We ran DFT (LDA) on Mg2 Pb1 (Fm-3m, no. 225) and found that its atomic volume is 25 A^3/atom. In experiments on Mg2 Pb1 (Fm-3m), the volume is 26.38 Å³/atom (293 K, diffraction).
We ran DFT-PBEsol on C1 Sc2 Tl1 (R3m, no. 160) and found that its atomic volume is 18 A^3/atom.
When LiCrTcO4 (Cmc21) is calculated with r²SCAN+U, the atomic volume is 10 A^3/atom.
We ran Stillinger-Weber (force field) on hexagonal CdSe (under 3 GPa) and found that its atomic volume is 26 A^3/atom. Measurements on CdSe (P63mc) at ambient pressure find a volume of 28.05 Å³/atom (diffraction).
When F3 H1 O2 P2 (P-1, no. 2) is calculated with r²SCAN+D4, the atomic volume is 14 A^3/atom.
When Ba1 Hf3 P4 (R-3m, no. 166) is calculated with DFT-r2SCAN, the atomic volume is 21 A^3/atom.
When B2 NiAl (Pm-3m, no. 221) is calculated with RPBE, the atomic volume is 12 A^3/atom. Experimentally, NiAl (Pm-3m) has a volume of 11.96 Å³/atom (diffraction).
We ran rev-vdW-DF2 on perovskite KMgF3 and found that its atomic volume is 13 A^3/atom. As measured, it has a volume of 12.70 Å³/atom (diffraction).
When Mg3 Tl1 (I4/mmm, no. 139) is calculated with DFT-r2SCAN, the atomic volume is 23 A^3/atom.
We ran DFT-PBEsol on antifluorite Li2S (Fm-3m) and found that its atomic volume is 15 A^3/atom. As measured, it has a volume of 15.62 Å³/atom (diffraction).
When Be2 Mg1 N2 (P-3m1, no. 164) (+1% uniaxial strain parallel to [0001]) is calculated with TPSS, the atomic volume is 8 A^3/atom. In experiments on unstrained Be2 Mg1 N2 (P-3m1), the volume is 7.70 Å³/atom (diffraction).
When Ac1 Ge3 Ni1 (I4mm, no. 107) is calculated with DFT-r2SCAN, the atomic volume is 20 A^3/atom.